DFT results

Within r2SCAN meta-GGA, Th2Zr3Ge4 [Pnma] is found to have a bulk elastic modulus of 115 GPa.
CsBe2GaCl6 [C2/c] was studied in r²SCAN+rVV10, where its V_zz at the Cs nucleus equals -1.14 ×10²¹ V/m², its asymmetry parameter η of the Cs EFG tensor equals 0.56, its magnitude of e²qQ/h at the Cs site equals 0.095 MHz, its position of the highest-frequency peak in the cesium NQR spectrum equals 0.020 MHz, its V_zz at the Be nucleus equals 0.98 ×10²¹ V/m² and its asymmetry parameter η of the Be EFG tensor equals 0.13.
Within r2SCAN meta-GGA, orthorhombic LaRuZn4 [No. 65] is found to have an unscreened plasma energy of the conduction electrons of 3.79 eV, a lowest unscreened intraband plasma energy over electric-field directions of 2.60 eV, a position of the lowest plasmon resonance of 13.76 eV, a solar absorptance of an opaque sample of 48 %, a visible light transmittance of a 10 nm film of 23 % and a width of the energy range where the principal components of Re ε differ in sign of 0.00 eV.
tetragonal YHg2Al2 [No. 139] was studied in r2SCAN meta-GGA, where its volumetric mass density equals 8.495 g/cm^3, its mean nearest-neighbour (NN) spacing equals 2.786 Å, its unit-cell parameter a equals 4.216 Å, its c equals 11.97 Å and its Hg-site bond length averaged over the 5 nearest neighbours equals 2.676 Å.
Within r2SCAN meta-GGA, rhombohedral B6P [No. 166] is found to have a bulk elastic modulus of 207 GPa. In experiments on it, the bulk modulus is 192 GPa (rhombohedral, alpha-boron related, powder, 300 K, synchrotron X-ray diffraction in diamond anvil cell).
Within r²SCAN+U, triclinic Mn2O3 [No. 2] is found to have a CBM effective mass of 1.40 m_0.
Within r2SCAN meta-GGA, tetragonal MnSiN2 [No. 122] is found to have a volumetric mass density of 4.36 g/cm^3, a decomposition energy ΔE_d (compound minus competing phases) of -55 meV/atom and an atomisation energy per atom of 5.42 eV/atom. As measured, MnSiN2 (β-NaFeO2 type, Pna21) has a density of 4.22 g/cm³ (directly measured, not X-ray).
stannite-type Cu2MgSnS4 was studied in r²SCAN + spin-orbit coupling (remark: The undoped crystal's own electrons and holes change the coefficient by 10 μV/K or more up to 10¹⁸ per cm³ at 600 K and up to 10¹⁹ at 900 K, and the second set's often at heavier doping and lower temperature too. Those values, of which some even have their sign reversed, hang on the gap, and on giving electrons and holes the same relaxation time. r2SCAN usually makes a gap too narrow. HSE06 gives these bands a gap of 1.47 eV), where its intrinsic Seebeck coefficient at 300 K with DOS scattering equals -997 μV/K, its intrinsic Seebeck coefficient at 600 K with DOS scattering equals -488 μV/K and its intrinsic Seebeck coefficient at 900 K with DOS scattering equals -312 μV/K.
Within r2SCAN meta-GGA, hexagonal La3CoAlS7 [No. 173] is found to have a largest on-site spin moment (sphere-integrated) of 2.44 Bohr magnetons and an energy of the lowest competing magnetic order relative to the lowest altermagnetic order of -2.2 meV per magnetic atom.
Within r²SCAN+rVV10, orthorhombic LaO(NO3) [No. 54] is found to have a stiffness coefficient c44 of 32.5 GPa, a stiffness coefficient c55 of 35.4 GPa and a stiffness coefficient c66 of 41.4 GPa.
Within r2SCAN meta-GGA, orthorhombic U2Tc [No. 65] is found to have an enthalpy of formation of 0.03 eV/atom.
A vacancy–O defect pair (V_Si–O_i) in beta-Si3N4 was studied in HSE06 hybrid DFT (remark: the host may rearrange around v_Si–O_i(-5); v_Si–O_i(-5) may not be converged; v_Si–O_i can rearrange into a lower defect), where its total magnetization for charge state q = -5 equals 1 Bohr magnetons.
Within r²SCAN+rVV10, triclinic C14H26N4 [No. 2] is found to have a bulk elastic modulus of 12 GPa.
Within r²SCAN+rVV10, InGaP2(100) [zincblende (110)] covered by SrTiO3(110) is found to have an interfacial work of separation of 1.24 J/m2, a shortest nearest-neighbour distance across the interface of 1.97 Å and a dipole-induced potential shift at the interface of -1.87 eV.
triclinic Na2MnP2O7 [No. 2] was studied in r²SCAN+U, where its Néel temperature equals 5.4 K, its mean-field critical temperature equals 11 K, its Weiss constant θ equals -4.5 K, its bandwidth of the spin-wave dispersion equals 1.6 meV, its speed of the fastest magnons equals 0.59 km/s and its lowest magnon velocity equals 0.11 km/s.
Within r²SCAN+rVV10, amorphous Si75Mg25 oxide (remark: a learned potential made the glass) is found to have a gravimetric density of 2.466 g/cm^3, an elastic modulus of 78.815 GPa, an average cation coordination of 4.148, an average bond length of 1.734 Å and a formation energy relative to the pure elements of -2.953 eV/atom.
Within r2SCAN meta-GGA, tetragonal CaAg2TiS4 [No. 121] is found to have an energy above hull (E_hull) of 69 meV/atom, an atomisation energy per atom of 4.20 eV/atom and a volumetric mass density of 3.70 g/cm^3.
Within DD-RSH-CAM with spin-orbit coupling, orthorhombic CdSnO3 is found to have a computed electronic band gap of 3.54 eV. Experimentally, it has a band gap of 3.0 eV (powder).
Within r²SCAN+rVV10 with HSE06 band edges, the Na2PtO2(001)/AgI(110) heterointerface is found to have a valence band offset (Na2PtO2 relative to AgI) of 0.61 eV and a conduction band offset (Na2PtO2 relative to AgI) of 1.53 eV.
CaAuAl3 [I4mm] was studied in r2SCAN meta-GGA, where its density of electronic states at ε_F equals 0.35 per eV per atom.
tetragonal Ti3ZnGa2 [No. 123] was studied in r2SCAN meta-GGA, where its plasma energy equals 3.76 eV, its Fermi velocity v_F (rms) equals 4.36 ×10⁵ m/s, its product of resistivity and mean free path equals 16.1 ×10⁻¹⁶ Ω m², its minimum plasma frequency equals 2.34 eV, its largest intraband plasma frequency equals 4.29 eV and its resistivity scaling figure of merit ρλ for the best axis equals 12.5 ×10⁻¹⁶ Ω m².
Within r2SCAN meta-GGA, eta-W3Fe3C is found to have a saturation magnetization of 1.02 T and a Fermi-level spin polarization of 6 %.
monoclinic Mg8PtAg2 [No. 12] was studied in r2SCAN meta-GGA, where its modulus of rigidity (G) equals 26.0 GPa, its Young's modulus E equals 67.2 GPa, its Poisson's coefficient ν equals 0.29, its volumetric mass density equals 4.67 g/cm^3, its bulk modulus B equals 53.1 GPa and its universal anisotropy equals 0.86.
Within r2SCAN meta-GGA, rhombohedral YMg2Au4Zn [No. 166] is found to have a computed electronic band gap of 0.00 eV.